Simulation summary

Ta₄AlC₃ MAX phase, (10-10) surface, Ta₂AlC₂ termination above Ta₄C₂ by r²SCAN → mean in-plane tensile surface stress 1.5 N/m
EuRhO3 (space group Pnma) by r²SCAN → K/G 2.78, longitudinal acoustic velocity 5.84 km s⁻¹, transverse sound velocity 2.88 km s⁻¹, Debye sound velocity vD 3.23 km s⁻¹, θ_Debye 422 K, κL,min 1.2 W/(m·K)
Cu₂HgSnTe₃Se (space group Cm) by r²SCAN + SOC (remark: The undoped crystal's own electrons and holes change the coefficient by 10 μV/K or more up to 10²⁰ per cm³ at 300 K, up to 10²⁰ at 600 K and up to 10²⁰ at 900 K, and the second set's often at heavier doping and lower temperature too. Those values, of which some even have their sign reversed, hang on the overlap, and on giving electrons and holes the same relaxation time. r2SCAN can close a real gap. HSE06 gives these bands a gap of 0.15 eV) → 300 K undoped thermopower along the axis of third-highest σ 12 μV K⁻¹, 600 K undoped thermopower along the axis of third-highest σ -1 μV K⁻¹, 900 K undoped thermopower along the axis of third-highest σ -10 μV K⁻¹
BaCdS₂ (barium cadmium sulfide) (space group Pnma), (001) surface, 13.8 Å film by r²SCAN → surface ionization energy 6.1 eV
wurtz-stannite Cu₂CdSiSe₄ by r²SCAN → dimensionless Fröhlich hole–LO-phonon coupling strength 0.57, Frohlich parameter (electron) 0.24
bismite (Bi₂O₃), point defect N_O, site 4e at 0.28 0.2 0.21, in the growth that favours it most by r²SCAN with HSE06 band edges → formation energy at the VBM for charge state +3 0.52 eV, formation energy at the VBM for charge state +2 1.53 eV, formation energy at the VBM for charge state 0 3.36 eV, formation energy at the VBM for charge state -1 4.32 eV
Y-Sc-Al compound YSc₅Al₆ (space group Immm) by r²SCAN → ρλ product along the least favorable axis 25.5 ×10⁻¹⁶ Ω m²
C₅H₈FNO₂ (space group P2₁2₁2₁) by r²SCAN+rVV10 → V/N 8 Å³ per atom [experiment: volume 8.17 Å³/atom (100 K, diffraction)]